Simulation summary

crystal  space group  case  method  remark  result  experimental value
Nb  Im-3m  (110) surface  r2SCAN+rVV10  -  work function 4.7 eV  work function 4.96 eV (single crystal, (110) face, Kelvin probe force spectroscopy)
(20-1)-oriented Tb3Si2S8I surface  C2/c  S termination above S and S  r2SCAN  -  outer atoms move out from slab middle (S) -0.02 Å  -
calcium metavanadate  C2/m  holes  HSE06 + spin-orbit coupling  The holes are so heavy that they may hop rather than move in bands, which the calculation assumes  highest power factor over relaxation time (300 K) 22 ×10¹⁰ W/(m K² s); highest power factor over relaxation time (600 K) 24 ×10¹⁰ W/(m K² s); highest power factor over relaxation time (900 K) 24 ×10¹⁰ W/(m K² s)  -
Nb2NiIr5  Amm2  -  r2SCAN  -  elastic constant (C44) 168 GPa; elastic constant (C55) 135 GPa; elastic constant (C66) 145 GPa  -
SbClBr2  P1  -  r2SCAN+D3(BJ)  -  volume 35 Å³ per atom  -
Hf3GaC2  P6_3/mmc  -  r2SCAN  -  formation energy -1.0 eV per atom  -
ZnScInS4  Imma  (001) surface, ending in half a plane of Zn over In2S4 and, on the other side, ending in half a plane of Zn over Sc2S4  r2SCAN  -  mean surface energy 0.55 J/m²; filled surface states above valence top 0.39 eV; mean tensile surface stress averaged over directions 0.2 N/m  -
CsNiNbO2F4  C2  -  r2SCAN+U  -  electron effective mass 2.00 electron masses  -
SrSn4(PO4)6  R-3  -  r2SCAN  -  formation energy -2.3 eV per atom  -
CaMg2Ge2  I4/mmm  -  PBEsol  -  density 3.549 g/cm³; mean distance to the nearest neighbour 2.752 Å; lattice constant a 4.377 Å; lattice constant c 11.43 Å; mean distance from the Ca site to its 16 nearest neighbours 3.468 Å  -
Y4Bi2Se9  P-1  -  evGW0@PBEsol  -  calculated band gap 2.6 eV  -
InAlGa2Se6  Cm  -  PBEsol  -  formation energy -0.6 eV per atom  -